Calculated properties

| Crystal | Space group | Case | Theory | Result | experiment |
|---|---|---|---|---|---|
| Mg6PdCd2 | P-62m | - | r2SCAN | density ρ 4.33 g/cm^3; energy relative to the most stable decomposition products -1 meV atom⁻¹; cohesive energy Ec 2.08 eV per atom; DOS at EF 0.34 per eV per atom | - |
| RbAuTe | Pmma | - | HSEsol | volume 36 Å³/atom | volume 36.20 Å³/atom (diffraction) |
| O4 Sb1 Sc1 | Cmmm, no. 65 | - | r2SCAN | proportion of κL due to wave-like phonon tunnelling at 300 K (Boltzmann equation, r2SCAN) 1 %; κL anisotropy (max/min) at 300 K from the r²SCAN phonon BTE 2.60; 300 K lattice thermal conductivity (LTC) in the lowest-κ direction from r2SCAN Boltzmann transport calculations 20.30 W/m·K; r2SCAN BTE mode-averaged phonon linewidth normalized by frequency at 300 K 0.9 %; max. principal κL (300 K, BTE, r2SCAN) 52.79 W/m·K; Λ at κ_cum/κL = 0.5 (r2SCAN phonon BTE, 300 K) 65.3 nm | - |
| HgF | I4/mmm | - | optB86b-vdW | net spin moment 0.0 μB per atom | - |
| Ge, doped with 10^19.85 cm⁻³ Ga, grown at 900 °C | - | - | HSE (25% exact exchange in Si, 33% in Ge) defect energies with mass action | log10 p (cm^-3) 19.85; thermodynamic supersaturation -0.593 eV | - |
| CsCl-type CaCd | - | - | r2SCAN | fraction of incident solar radiation absorbed by a flat surface 30 %; localized surface plasmon resonance quality factor −ε1/ε2 at 250 nm 0.92; optical reflectance for 250 nm light 50 %; T_vis (daylight, 10 nm thick film) 38 % | - |
| AlSe (aluminum monoselenide) | R3m, no. 160 | - | r²SCAN+D4 | theoretical electronic band gap 1.6 eV | - |
| ordered Ta₀.₅Nb₀.₅C | P4/mmm, no. 123 | - | PET-OMAD-S (machine-learned potential) | isotropic shear modulus μ (Hill approximation) 142.4 GPa; Hill Young's modulus EH 367.1 GPa; second-order elastic constant C11 471.3 GPa; second-order elastic constant C12 264.6 GPa; second-order elastic constant C13 132.9 GPa; second-order elastic constant C33 602.9 GPa | - |
| (NO2)BrF6 | R-3 | - | HSE06 | theoretical lowest direct bandgap 3.96 eV | - |
| Al2 Ca1 Y2 | Pmmn, no. 59 | no spin | r2SCAN | volume 29 Å³/atom | - |
| K1 La1 O4 Ti1 | P4/nmm, no. 129 | - | r2SCAN | density ρ 4.85 g/cm^3; energy relative to the most stable decomposition products -23 meV atom⁻¹; cohesive energy Ec 6.24 eV per atom | - |
| C4 Co1 Sc3 (010) | Immm, no. 71 | 6.4 Å film | PBEsol | average nearest-neighbour interatomic distance 1.801 angstrom; z_max − z_min of the slab's atomic positions 5.412 angstrom; minimum interatomic distance 1.341 angstrom | - |
| As2 Fe6 Ge1 | P6̄2m, no. 189 | - | PBE | volume 13 Å³/atom | - |
| F3 H5 Mg4 | Imm2, no. 44 | - | GLLB-SC | hole effective mass mh* harmonically averaged over directions 1.638 mₑ | - |
| chalcopyrite-type zinc silicon phosphide | - | - | HSE06 | ΔHf -0.4 eV per atom | formation enthalpy -123.9 kJ/mol |
| ZrAu4 | I4/m | element: Au | PBEsol, harmonic | lowest zone-centre optic phonon wavenumber calculated with PBEsol (negative when imaginary) 81 1/cm; PBEsol wavenumber of the highest mode at q = 0 with no LO-TO correction 176 1/cm; PBEsol-calculated frequency of the lowest-lying cell-doubling phonon (negative for an unstable mode) 44 1/cm; largest imaginary phonon frequency from PBEsol (shown as negative, 0 if none) 0 1/cm; upper edge of the PBEsol phonon spectrum 193 1/cm; mean vibrational frequency calculated with the PBEsol functional 108 1/cm | - |